First-principles data

Li2PaBr6 in P-31m, No. 162
functional: r²SCAN+rVV10
magnitude of m_s(Pa) with SOC: 0.90 μ_B
total spin mag. moment incl. SO coupling: 0.93 μB per formula unit

Cs2Pb2Br5F in Amm2, No. 38
functional: r²SCAN shifted to the HSE06 gap+SOC
static index of refraction (electronic only): 2.10
electronic part of the relative permittivity (ε_el): 4.39
refractive index at a wavelength of 589 nm: 2.32
Δn (long-wavelength limit): 0.284
Δn at 589 nm: 0.466
direct absorption edge (α = 1 μm⁻¹): 1.80 eV

Pb2CdSnS4 in P2/m, No. 10
functional: MACE-MPA-0 (machine-learned potential)
θ_D from the mean sound velocity: 203.2 K

InGa3O6 in P-1
functional: DFT-r2SCAN
mean α_L (1000 K): 7.0 10⁻⁶/K
mean α_L (1300 K): 7.1 10⁻⁶/K

Sr2Ir3AuGa4 in P-4m2
functional: DFT-r2SCAN
gallium 4p occupation number per atom: 2.2
Ga 4p-band center vs. E_F (occupied states): -3.42 eV

bismuth iodide (BiI3) in P-31m, No. 162, p-type transport
functional: r²SCAN+SOC
remark: The undoped crystal's own electrons and holes change the coefficient by 10 μV/K or more up to 10¹⁸ per cm³ at 900 K, and the second set's often at heavier doping and lower temperature too. Those values hang on the gap, and on giving electrons and holes the same relaxation time. r2SCAN usually makes a gap too narrow. HSE06 gives these bands a gap of 1.53 eV
thermoelectric power (TEP) at 900 K with doping of 1e+18 per cubic centimetre: 752 uV/K
thermoelectric power (TEP) at 900 K with doping of 1e+19 per cubic centimetre: 582 uV/K
thermoelectric power (TEP) at 900 K with doping of 1e+20 per cubic centimetre: 384 uV/K
thermoelectric power (TEP) at 900 K with doping of 1e+21 per cubic centimetre: 192 uV/K

Rb3WF7 in P4/mbm, No. 127
functional: DFT-HSE06
calculated minimum vertical gap between the valence and conduction bands: 2.16 eV

bismuth metasilicate (Bi2SiO5) in C2/c, No. 15
functional: DFT-r2SCAN
square root of the a-axis mean-square displacement of Bi at 298 K: 0.099 Å
RMS atomic displacement (Bi, b axis, 298 K): 0.095 Å
root-mean-square displacement of bismuth along the c axis at 298 K: 0.108 Å
square root of the a-axis mean-square displacement of Si at 298 K: 0.088 Å
RMS atomic displacement (Si, b axis, 298 K): 0.082 Å
root-mean-square displacement of silicon along the c axis at 298 K: 0.104 Å

Ca6SbO8 in Fm-3m, No. 225
functional: DFT-r2SCAN
remark: metallic, and in good metals electrons carry most of the heat
bulk/shear modulus ratio: 1.55
speed of sound (longitudinal): 7.21 km/s
S-wave velocity V_S: 4.24 km/s
average sound velocity: 4.70 km/s
Debye characteristic temperature: 573 K
amorphous limit of the lattice thermal conductivity: 1.5 W m-1 K-1

Ru2Ge3 in Pbcn, neutral Ru vacancy, site 4c at 0 0.04 0.25, Ru-rich
functional: DFT-r2SCAN
formation energy: 2.6 eV

Ba2CuGa in R3m
functional: r²SCAN+rVV10
remark: metallic, and in good metals electrons carry most of the heat
bulk/shear modulus ratio: 2.75
speed of sound (longitudinal): 2.20 km/s
S-wave velocity V_S: 1.09 km/s
average sound velocity: 1.22 km/s
Debye characteristic temperature: 109 K
amorphous limit of the lattice thermal conductivity: 0.22 W m-1 K-1

CsBr2F7 in P2_1/c, No. 14
functional: DFT-HSE06
calculated bandgap: 4.6 eV

FeRh6Zn5 in Immm
functional: DFT-r2SCAN
DOS at E_F: 0.43 per eV per atom

Sr5In2 in Ibam
functional: DFT-r2SCAN
remark: metallic, and in good metals electrons carry most of the heat
bulk/shear modulus ratio: 1.48
speed of sound (longitudinal): 3.21 km/s
S-wave velocity V_S: 1.91 km/s
average sound velocity: 2.12 km/s
Debye characteristic temperature: 184 K
amorphous limit of the lattice thermal conductivity: 0.33 W m-1 K-1

GaS in R-3m, -3% uniaxial strain along [11-20]
functional: PBEsol on HSE06 bands+SOC
remark: doubtful
μ_n (directional avg., T = 300 K): 88.61 cm2/V·s
electron mobility μ_e in the loading direction at T = 300 K: 54.87 cm2/V·s
average μ_e perpendicular to the stress direction at T = 300 K: 105.5 cm2/V·s
direction-averaged hole drift mobility at 300 K: 59.65 cm2/V·s
300 K mobility of holes in the loading direction: 13.02 cm2/V·s
mean transverse hole mobility μ_h (⊥ loading axis, T = 300 K): 82.96 cm2/V·s
expt.: unstrained GaS (P63/mmc): electron mobility = 12 cm²/(V s) (Hall mobility), hole mobility = 80 cm²/(V s) (295 K)

SrCo(PO4)2 in C2/m
functional: r²SCAN+U shifted to the HSE06 gap
static index of refraction (electronic only): 2.09
electronic part of the relative permittivity (ε_el): 4.36
refractive index at a wavelength of 589 nm: 2.42
Δn (long-wavelength limit): 0.232
Δn at 589 nm: 0.646
direct absorption edge (α = 1 μm⁻¹): 2.33 eV